First-principles data

Calculations on Y2AgSn3 [Fmmm] with r²SCAN yield an unscreened free-electron (Drude) plasma energy of 3.40 eV, a lowest bare plasma energy over all polarisations of 3.01 eV, a lowest bulk plasmon energy of 13.30 eV, a plasmonic quality factor −ε$_1$/ε$_2$ at 633 nm of 0.26, a solar absorptance of an opaque sample of 37 % and a T$_{lum}$ (film thickness 10 nm) of 21 %. With HSE06, we obtain for Y$_6$AsP$_4$Bi [C2/m] a theoretical energy band gap of 0.00 eV. With r²SCAN, we obtain for Mg$_2$HfZrN$_4$ [P2/m] an elastic stiffness constant C$_{46}$ of -51.3 GPa. With r2SCAN with spin–orbit coupling, we obtain for Tl2CaMgBr6 [R-3] a r2SCAN band gap with spin-orbit coupling of 3.86 eV. With r²SCAN, we obtain for Y$_5$Pd$_2$As [I4/mcm] an enthalpy of formation of -0.85 eV per atom. With r²SCAN, we obtain for Li(O$_2$)$_4$ [R$\bar{3}$m] an elastic stiffness constant C$_{11}$ of 31.7 GPa, an elastic stiffness constant C$_{12}$ of 11.8 GPa, an elastic stiffness constant C$_{13}$ of 9.8 GPa, an elastic stiffness constant C$_{33}$ of 53.3 GPa, an elastic stiffness constant C$_{44}$ of 9.8 GPa and an elastic stiffness constant C$_{14}$ of -0.2 GPa. With r²SCAN, we obtain for epsilon-zirconium(II) hydride [I4/mmm] an atomic volume of 9.2 Å³/atom. Experimentally, it has a volume of 9.13 Å³/atom (diffraction). Calculations on Sc4TiN4 [I4/m] with r²SCAN yield an unscreened free-electron (Drude) plasma energy of 3.13 eV, a lowest bare plasma energy over all polarisations of 2.28 eV, a lowest bulk plasmon energy of 13.79 eV, a solar absorptance of an opaque sample of 55 %, a T$_{lum}$ (film thickness 10 nm) of 61 % and a hyperbolic bandwidth of 0.00 eV. With r2SCAN+rVV10, we obtain for rhombohedral SrCN$_2$ (01$\bar{1}$2) covered by tetragonal BaTiO$_3$ (100), coincidence cell 2 an interfacial work of separation of 1.42 J/m2, a shortest nearest-neighbour distance across the interface of 2.11 Å and an interface dipole of 1.30 eV. With HSE06, we obtain for Cs2AgScI6 [Fm-3m] a theoretical energy band gap of 3.13 eV. With r2SCAN+rVV10, we obtain for amorphous Si$_{0.91}$Mg$_{0.09}$O$_x$N$_y$ (N/(N+O) = 0.6) (remark: a learned potential made the glass) a specific heat capacity in the harmonic approximation at 500 K of 0.970 kJ/(kg K) and a specific heat capacity in the harmonic approximation at 600 K of 1.04 kJ/(kg K). Calculations on electrons in orthorhombic MgGeN2 [Pna21] with HSE06 with spin–orbit coupling yield a Seebeck coefficient at 600 K and a carrier concentration of 1e+18 cm⁻³ of -413 μV/K, a Seebeck coefficient at 600 K and a carrier concentration of 1e+19 cm⁻³ of -222 μV/K and a Seebeck coefficient at 600 K and a carrier concentration of 1e+20 cm⁻³ of -75 μV/K.